We ran VASP (HSE06 single points, Freysoldt) on threefold-coordinated F adjacent to Sn and Y in ZrO2 at Δμ(O) = −3 eV and found that its depth of the first electron is 0.744 eV, its relaxation energy of the first electron is 1.14 eV, its optical depth of the first electron is 1.89 eV and its binding energy is 0.445 eV.

We ran MACE-MPA-0 (machine-learned potential) on VTaTiSi6 (space group P2) (-2% biaxial strain in the (001) plane) and found that its energy relative to the unstrained cell is 17.72 meV/atom and its mean in-plane stress, positive in tension is -10.64 GPa.

We ran linear response in PBEsol on pyrite-type palladium diarsenide and found that its electron-phonon coupling λ is 0.11.

We ran SevenNet-l3i5 (machine-learned potential) on Nb2WCN2 (space group P-6m2) and found that its elastic constant C44 is 39.74 GPa, its Poisson's ratio (Hill average) is 0.372, its longitudinal speed of sound in a polycrystal is 5.879 km/s, its transverse speed of sound in a polycrystal is 2.654 km/s and its elastic Debye temperature is 399.0 K.

We ran r²SCAN on the (100) surface of LuN (space group Fm-3m) and found that its surface ionization energy is 3.28 eV.

When RbSnAs (space group P63mc) is calculated with PBEsol, the volume is 32.8 Å³ per atom.

When HfCs2Se2S (space group Cmcm) is calculated with r²SCAN, the net moment is 0.00 μB per atom.

When orthorhombic perovskite calcium titanium trioxide is calculated with r²SCAN+U, the theoretical band gap is 3.00 eV. When CaTiO3 (Pnma) is measured, the band gap is 3.62 eV (orthorhombic perovskite, powder, 300 K, UV-vis diffuse reflectance).

When CdPd2LuSb2 (space group P-4m2) is calculated with r²SCAN, the net moment is 0.00 μB per atom.

When BiCa3 (space group Pm-3m) is calculated with PBE, the density is 4.10 g/cm³, the energy above competing phases is 107 meV/atom, the cohesive energy is 2.54 eV/atom and the states at Fermi level is 0.80 per eV per atom.

We ran r²SCAN on In2AuNa (space group Cmcm) and found that its energy of formation is -0.38 eV per atom.

When Ni2TiO4 (nickel orthotitanate) (space group Cmmm) is calculated with r²SCAN+U, the largest atomic moment is 1.67 μB, the magnetisation is 0.00 T and the lead of parallel spins over the best other order is -92.2 meV per magnetic atom.

We ran r²SCAN+rVV10 on MoSiN2S (space group P3m1) and found that its density is 4.90 g/cm³, its energy above competing phases is 67 meV/atom and its cohesive energy is 5.73 eV/atom.

We ran PBEsol on Ge3N4 (trigermanium tetranitride) (space group I-43d) (at 15 GPa) (remark: doubtful) and found that its hole mass (harmonic mean over directions) is 1.535 m_e.

When TaW7 (space group Pm-3) is calculated with PBE (remark: doubtful), the density of states within about 0.2 eV of the Fermi level is 0.520 states/eV per atom.

When Pd3TlInSe2 (space group R-3m) is calculated with PBE, the volume is 21.1 Å³ per atom.